When SrTiNiAs2 [I-4m2] is calculated with r2SCAN, the bulk modulus is 71 GPa. We ran r2SCAN on Mg2CuN [Cmcm] and found that its bulk modulus is 79 GPa. When CaNi4P2 [P42/mnm] is calculated with r2SCAN, the bulk modulus is 163 GPa. We ran r2SCAN+U+rVV10 on Mn2(SO4)3 (manganese(III) sulfate) [P-1] and found that its bulk modulus is 54 GPa. When alpha-ZnP2 [P43212] is calculated with r2SCAN, the bulk modulus is 77 GPa. Measurements on it find a bulk modulus of 62.91 GPa (listed as experimental). When AgSF [P-1] is calculated with r2SCAN, the bulk modulus is 48 GPa. When Mg2NiIrO6 [P21/c] is calculated with r2SCAN+U, the bulk modulus is 162 GPa. We ran r2SCAN on NdMgCu4 [F-43m] and found that its bulk modulus is 95 GPa. When VMn4FeC2 [P-1] is calculated with r2SCAN, the bulk modulus is 113 GPa. When FeOCl-type titanium nitride iodide is calculated with r2SCAN+rVV10, the bulk modulus is 48 GPa. We ran r2SCAN on Sc2Rh3Ir3 [Pmmm] and found that its bulk modulus is 234 GPa. We ran PBEsol on Be2BPN4 [I-4] and found that its bulk modulus is 267 GPa. We ran r2SCAN on MnPt5Ge [P4/mmm] and found that its bulk modulus is 211 GPa. When ZnPd5Al4 [P4/mmm] is calculated with PET-OMat-S (machine-learned potential), the bulk modulus is 145 GPa. When ZnGaAl4 [P21/m] is calculated with r2SCAN, the bulk modulus is 85 GPa. When ScZr2Ag [P4mm] is calculated with r2SCAN, the bulk modulus is 87 GPa. We ran PBEsol on LiCo2P2 [I4/mmm] and found that its bulk modulus is 149 GPa. We ran PET-OMat-S (machine-learned potential) on WCu8 [I4/mmm] and found that its bulk modulus is 160 GPa. We ran r2SCAN on Ag2HfIn [Fm-3m] and found that its bulk modulus is 120 GPa. We ran r2SCAN on MgNi3Si2 [P63/mmc] and found that its bulk modulus is 136 GPa. We ran r2SCAN on NiAuIn2 [P-3m1] and found that its bulk modulus is 98 GPa. We ran r2SCAN on TbIr2Si2 [P4/nmm] and found that its bulk modulus is 195 GPa. We ran r2SCAN+rVV10 on K2CuTaSe4 [Fddd] and found that its bulk modulus is 23 GPa. We ran r2SCAN on Fe7Co2 [P-3m1] and found that its bulk modulus is 195 GPa.